Computed values

compound	symmetry	method	remark	ΔEf [eV per atom]	lab value
CdSiP₂	I-42d, No. 122	BEEF-vdW	-	-0.20	formation enthalpy = -108.8 kJ/mol
Sc₅In₂Te₂	Cmce, No. 64	r2SCAN meta-GGA	-	-0.87	-
Cu₂ZnSnS₄	Pmn2₁, No. 31	DFT (PBEsol)	-	-0.48	Cu2ZnSnS4 (I-4): formation enthalpy = -468 kJ/mol (at 298 K, by reaction calorimetry from simple sulphides)
Sr3AlGaAs4	Cm	r2SCAN meta-GGA	-	-1.05	-
HfTi₂Ga₄	Immm, No. 71	r2SCAN meta-GGA	-	-0.46	-
W₂N₃	P-62m, No. 189	r2SCAN meta-GGA	-	-0.50	-
InSb3	Amm2	r2SCAN+rVV10	-	-0.02	-
Ag₂ZnSiS₂Te₂	C2, No. 5	WC	doubtful: it includes the strain energy of another functional's geometry	-0.26	-
Y₃CuGa₃	C2/m, No. 12	r2SCAN meta-GGA	-	-0.67	-
Cr₂Pt₂AgAu₃	Fmmm, No. 69	r2SCAN+rVV10	-	-0.10	-
UPo3	P21/m	r2SCAN+rVV10	-	-0.50	-
Ag₃Sn	Imm2, No. 44	LAK	doubtful: it includes the strain energy of another functional's geometry	0.16	Ag3Sn (Pmmn): formation enthalpy = -18.76 kJ/mol (298.15 K, solid-state EMF at 327-427 K)